{"formula": "calcium carbonate-IIIb", "xc": "DFT (r2SCAN)", "electron effective mass at 17° from the a axis [m0]": 2.3, "electron effective mass me* (15° off the b-axis) [m0]": 2.7, "electron effective mass at 22° from the normal to the ab plane [m0]": 4.0}
{"formula": "Al14Mg3O24", "sg": "Cm", "xc": "DFT (r2SCAN)", "remark": "signs depend on the cell's orientation", "second-order nonlinear coefficient d32 [pm/V]": 0.09, "second-order nonlinear coefficient d13 [pm/V]": -0.08, "second-order nonlinear coefficient d11 [pm/V]": 0.04, "second-order nonlinear coefficient d33 [pm/V]": -0.04, "second-order nonlinear coefficient d12 [pm/V]": -0.04, "second-order nonlinear coefficient d31 [pm/V]": -0.03}
{"formula": "β-tantalum oxynitride", "sg": "P21/c", "case": "point defect Zn_i", "xc": "r2SCAN, against HSE06's band edges", "donor level below the CBM [eV]": 0.24, "ionisation energy of the defect's deepest level with respect to the closer band edge [eV]": 0.25}
{"formula": "Pb6S5", "sg": "C2/m", "xc": "r2SCAN+rVV10", "single-crystal elastic constant C46 [GPa]": 21.5}
{"formula": "Cd2Cl8NaPb", "sg": "P2/m", "xc": "r2SCAN+rVV10", "calculated band gap including spin-orbit coupling [eV]": 0.00}
{"formula": "CuNiSbS3", "sg": "P212121", "case": "N on S's site, site 4a at 0.21 0.13 0.91", "xc": "r2SCAN with HSE06 band edges", "E(+1/−1) - E_VBM [eV]": 0.16, "E_CBM - E(+1/−1) [eV]": 1.27}
{"formula": "LaCoO3 (lanthanum cobaltite)", "sg": "C2/c", "xc": "r2SCAN+U", "mass density [g/cm^3]": 6.88, "measured": "LaCoO3 (R-3c): density = 7280 kg/m³ (298 K, theoretical density from lattice constants)"}
{"formula": "C8H5ClIN3", "sg": "Pna21", "xc": "r2SCAN+rVV10", "calculated energy gap [eV]": 3.23}
{"formula": "CHf3N3Ta", "sg": "Pm-3m", "xc": "SevenNet-l3i5 (machine-learned potential)", "min. optical phonon freq. at Γ (imag. as negative) [cm^-1]": 108.4}
{"formula": "KO2Pr", "sg": "R-3m", "case": "at 600 K", "xc": "DFT (r2SCAN)", "intragrain lattice thermal conductivity along a for a grain size of 100 nm [W/m·K]": 2.9, "intragrain lattice thermal conductivity along b for a grain size of 100 nm [W/m·K]": 2.9, "κL ∥ c (within one 100 nm grain) [W/m·K]": 1.1}
{"formula": "Sc2NiGa5", "sg": "I4/mmm", "xc": "DFT (r2SCAN)", "size of the Ni NMR quadrupolar coupling CQ [MHz]": 7.65, "maximum nickel nuclear quadrupole resonance (NQR) frequency [MHz]": 3.83}
{"formula": "MoWZr", "sg": "Imma", "xc": "DFT (r2SCAN)", "bulk modulus [GPa]": 210}
{"formula": "AuFRb2", "sg": "Pnma", "xc": "r2SCAN+rVV10", "electric field gradient (EFG) Vzz at fluorine nuclei [×10²¹ V/m²]": -0.33, "F quadrupolar asymmetry parameter ηQ": 0.34}
{"formula": "AgBaInPt", "sg": "R3m", "xc": "DFT (r2SCAN)", "L* value": 76, "a* (CIELAB colour)": 4, "b* value": 13, "CIELAB chroma": 13}
{"formula": "AuGeZn2", "sg": "P4/mmm", "xc": "DFT-PBEsol", "min. optical phonon freq. at Γ (imag. as negative) [cm^-1]": 61.43, "R(589 nm) [%]": 79.51, "index of refraction n for 589 nm light": 2.144, "k (589 nm)": 5.655, "index of refraction n for 193 nm light": 0.832, "k (193 nm)": 1.929}
{"formula": "ordered Ba0.5Sr0.5AlGe", "sg": "P-3m1", "xc": "DFT (r2SCAN)", "free-carrier plasma frequency [eV]": 3.5, "rms Fermi velocity [×10⁶ m/s]": 0.55, "electronic density of states N(EF) for both spin directions [per eV per atom]": 0.42, "dimensionless electron–phonon coupling (EPC) strength λ": 1.33, "λtr": 1.31, "phonon energy at which the cumulative transport electron-phonon coupling reaches half its total [meV]": 6.3}
{"formula": "ScAgSe2", "sg": "C2/m", "xc": "DFT (r2SCAN)", "electron effective mass m* [m0]": 0.84}
{"formula": "CaPd3Si2", "sg": "Imma", "xc": "DFT (r2SCAN)", "electric field gradient (EFG) Vzz at calcium nuclei [×10²¹ V/m²]": 2.06, "Ca quadrupolar asymmetry parameter ηQ": 0.46, "size of the Ca NMR quadrupolar coupling CQ [MHz]": 2.03, "maximum calcium nuclear quadrupole resonance (NQR) frequency [MHz]": 0.425, "electric field gradient (EFG) Vzz at silicon nuclei [×10²¹ V/m²]": 2.25, "Si quadrupolar asymmetry parameter ηQ": 0.87}
{"formula": "MoCrCo", "sg": "Imma", "xc": "DFT (r2SCAN)", "L* value": 83, "a* (CIELAB colour)": 1, "b* value": 2, "CIELAB chroma": 2}
{"formula": "zinc-blende boron nitride", "case": "As_i diffusion, charge state -1", "xc": "CCSD(T) embedded in RPA+", "remark": "this method missed its lab check", "migration energy Em for 3D transport [eV]": 6.79}
{"formula": "ordered AlP0.125As0.625Sb0.25", "sg": "Cm", "case": "point defect V_Al⁰ (site 1 of 8), 32-atom cell", "xc": "v2-sregTM", "remark": "doubtful: the moment doesn't fit the electron count, so bands are partly filled on this k-mesh", "net spin magnetization integrated over the cell [μB]": 0.590, "maximum atom-resolved spin moment [μB]": 0.048}
{"formula": "GeNi2Y", "sg": "P63/mmc", "xc": "DFT (r2SCAN)", "yttrium 4d occupation number per atom": 2.1, "occupied Y 4d band center relative to the Fermi level [eV]": -2.58, "nickel 3d occupation number per atom": 8.9, "occupied Ni 3d band center relative to the Fermi level [eV]": -2.01, "germanium 4s occupation number per atom": 1.4, "occupied Ge 4s band center relative to the Fermi level [eV]": -9.64}
{"formula": "m-hafnium oxide", "case": "In_Hf–Mg_Hf pair", "xc": "hybrid DFT (HSE06)", "remark": "the host may rearrange around In_Hf–Mg_Hf(0); the host may rearrange around Mg_Hf(+1)", "pair binding energy (energy cost of separating the pair) for In_Hf⁻¹ + Mg_Hf⁺¹ → (In_Hf-Mg_Hf)⁰ [eV]": 0.91}
{"formula": "tetragonal TlSe", "sg": "I4/mcm", "xc": "hybrid DFT (HSE06)", "calculated Eg^dir [eV]": 1.08, "calculated band gap including spin-orbit coupling [eV]": 0.44, "measured": "smallest direct gap = 0.99 eV (in the basal plane, polarised optical measurement), band gap = 0.74 eV (298 K)"}